Calculated properties

According to r²SCAN+rVV10, Ag1 La1 Se3 Sn1 (Cmcm, no. 63) has a calculated electronic band gap of 1.34 eV.
At the DFT (r2SCAN) level, Hf3 Nb1 Zn4 (P4/mmm, no. 123) shows a formation energy from the elements of -0.16 eV atom⁻¹.
According to DFT (r2SCAN), Fe3Ni3Pt2 (Pmmm) has a N(EF) with SOC of 0.47 per eV per atom and a cohesive energy per atom with spin-orbit coupling (SOC) of 4.97 eV atom⁻¹.
At the r²SCAN+rVV10 level, melt-quenched amorphous Al-B-O-N (cation ratio Al:B = 72:28, N/(N+O) = 0.36) (remark: a learned potential made the glass) shows an average Born effective charge of Al of 2.75 e, an average Born effective charge of B of 1.99 e, an average Born effective charge of N of -2.15 e and an average Born effective charge of O of -1.91 e.
At the r²SCAN with HSE06 band edges level, a Na atom occupying a Sr lattice site (Na_{Sr}) in Br3 C1 Li1 N2 Sr2 (Fd3̄m, no. 227) (remark: further charges may be stable) shows a 0–0 transition energy for electron capture starting from charge state 0 of 3.94 eV, a lattice relaxation energy for electron capture by the 0 charge state of 0.98 eV, a mean phonon energy of the q → q − 1 electron-capture transition with q = 0 of 48 meV, a Huang–Rhys factor S (lower bound, electron capture, q = 0) of 20.3, a classical NMP barrier (e⁻ capture, initial charge state 0) of 2.24 eV and a vertical emission energy for radiative electron capture by the 0 state of 2.96 eV.
At the DFT (r2SCAN) level, Mg2 Pt1 Rh1 (P4/mmm, no. 123) shows a resistivity × MFP, worst axis of 14.0 ×10⁻¹⁶ Ω m².
According to r²SCAN+rVV10, Al1 P1 Te4 (P4̄2c, no. 112) has an energy separation between the two highest valence bands of 0.20 eV.
According to DFT (r2SCAN), Ca3 Ge2 Si2 (Immm, no. 71) has an average QTAIM atomic volume of Ca of 14.8 Å3, an average QTAIM atomic volume of Ge of 32.8 Å3 and an average QTAIM atomic volume of Si of 25.0 Å3.
According to HISS+SOC, Cu1 Pd2 Pt3 Rh3 Ti3 (P1̄, no. 2) has a calculated electronic band gap of 0.00 eV.
According to DFT (r2SCAN), L12 CrPt3 (Pm-3m) has a D(E) averaged from about 0.4 eV below to about 0.4 eV above EF of 1.089 states/eV per atom, a spin polarization near the Fermi level of 50.86 % and a maximum local spin moment of 3.170 Bohr magnetons. As measured, it has an ordered moment of 2.88 μB (for Cr, polarized neutron diffraction).
At the hybrid DFT (HSE06) level, Cl1 F6 La1 Ti1 (P4/nmm, no. 129) shows a calculated direct band gap of 4.33 eV and a calculated fundamental gap including spin–orbit effects of 4.27 eV.
At the r²SCAN+rVV10 level, LiNbO3-type ZnGeO3 (R3c) shows an elastic shear modulus of 118 GPa and a Young's modulus (Y) of 302 GPa.